Within r²SCAN, Ru3Sc3SiAs2 in P-62m is found to have a volume of 16 Å³/atom. Within r2SCAN+rVV10, InLuSe2 in R-3m is found to have a volume of 27 Å³/atom. Cs2MgH4 in Pnma was studied in r²SCAN, where its volume equals 23 Å³/atom. When it is measured, the volume is 23.59 Å³/atom (diffraction). Within rigid-ion Morse (force field), TiSiO4 in I-4m2 (-1.2% uniaxial strain along [110]) is found to have a volume of 10 Å³/atom. Within LDA, half-Heusler PtMgSb is found to have a volume of 20 Å³/atom. B1 ScN was studied in PET-OMat-S (machine-learned potential), where its volume equals 12 Å³/atom. Experiment gives it a volume of 10.94 Å³/atom (diffraction). Within r²SCAN, PbSO3 in R3m is found to have a volume of 16 Å³/atom. When PbSO3 (P21/m) is measured, the volume is 14.77 Å³/atom (diffraction). Within GGA-PBE, TiNbCN in Pmm2 is found to have a volume of 11 Å³/atom. Within GGA-PBE, 2H-ZnS (from an initial WZ structure) is found to have a volume of 20 Å³/atom. Experimentally, ZnS (P63mc) has a volume of 19.81 Å³/atom (diffraction). Within r²SCAN, NaCl-type NaBr is found to have a volume of 26 Å³/atom. Measurements on it find a volume of 26.65 Å³/atom (305 K, diffraction). half-Heusler ZnLiAs in F-43m (pressure: 16 GPa) was studied in GGA-PBEsol, where its volume equals 14 Å³/atom. AlLiCs2F6 in Fm-3m was studied in r²SCAN, where its volume equals 15 Å³/atom.